Simulation summary

LDA predicts that fcc Pt (at a pressure of 1.5 GPa) has a near-Fermi-level density of states (DOS, window half-width ≈ 0.2 eV) of 1.784 states/eV per atom, a mean Fermi velocity ⟨vF⟩ of 4.380 10⁵ m/s, a polarization-averaged intraband plasma energy of 8.943 eV and an orientationally averaged ρλ figure of merit of 3.425 10⁻¹⁶ Ω m². As measured, Pt (Fm-3m) at ambient pressure has a plasma energy of 5.1 eV.
r2SCAN gives Rb₂MnH₅ (space group #123) a V/N of 18.3 Å³/atom.
PBE+D3(BJ) predicts that an isolated sheet of Hg₂SiO₄ (space group #70) (layer count 1) (remark: doubtful) has a cleavage energy of 0.69 J/m2.
PET-OMat-S (machine-learned potential) gives Si₂N₂O (space group #36) (at a pressure of 3 GPa) a V/N of 11.9 Å³/atom. Experimentally, Si2N2O (Cmc21) at ambient pressure has a volume of 11.76 Å³/atom (diffraction).
r2SCAN predicts that CsNaThF₆ (space group #147) has a ΔEf of -3.86 eV per atom.
PBEsol gives cubic K₂SiF₆ (space group #225) (at a pressure of 9 GPa) a lowest Γ-point phonon frequency excluding acoustic modes (imaginary reported as negative) of 139.4 cm-1, a lattice thermal conductivity at 300 K, averaged over x, y and z of 4.263 W/(m·K) and an average lattice thermal conductivity of the isotopically pure crystal at 300 K of 4.284 W/(m·K).
r2SCAN predicts that RbLi₄Ca₂Sb₃ (space group #166) has a calculated density of 3.50 g cm⁻³, an energy relative to the most stable decomposition products of 31 meV/atom and a cohesive energy (E_coh) of 2.79 eV per atom.
PBEsol, from the optical spectrum gives NaHg₃ (space group #194) (wavelength: 800, thickness: 10) a conduction-electron plasma energy of 5.80 eV.
r2SCAN+rVV10 gives Ti2NbCu (space group P4/nmm) a magnetic moment of 0.00 Bohr magnetons per atom.
PBE predicts that ordered Ga₀.₇₅Al₀.₂₅P₀.₅As₀.₅ (space group #6) has a mean nearest-neighbour (NN) distance of gallium for a coordination number of 4 of 2.434 Å.
HSE06 with spin-orbit coupling predicts that β-TeI has a signed inversion gap at the HSE06 level (positive if normal, negative if inverted) of 1.22 eV, a SOC-included electronic gap at the HSE06 level of 1.02 eV and a HSE06 topologically non-trivial gap of 0.00 eV.
r2SCAN gives Zn2In(BO3)Br2 (space group R32) a magnetic moment of 0.00 Bohr magnetons per atom.
r2SCAN predicts that the (110) surface of ε-FeSi (space group P213) has an E_surf of 2.08 J/m2.
PBEsol predicts that RuNi (space group #164) has a ΔEf of 0.11 eV per atom.
r2SCAN gives AuPd₂Sn (space group #187) a calculated band gap of 0.00 eV.
PET-OMat, anharmonic (SCPH), on a structure that the potential relaxed and DFT didn't gives Y4O4TeSe (space group P4/mmm) (temperature: 300) a lowest static phonon frequency in the supercell at 300 K (SCPH, machine-learned potential) of -19 cm-1, a lowest static phonon frequency among unit-cell-doubling modes at 300 K from SCPH using a machine-learning interatomic potential of -19 cm-1 and an anharmonicity measure σ^A at 300 K (SCPH, MLIP) of 0.29.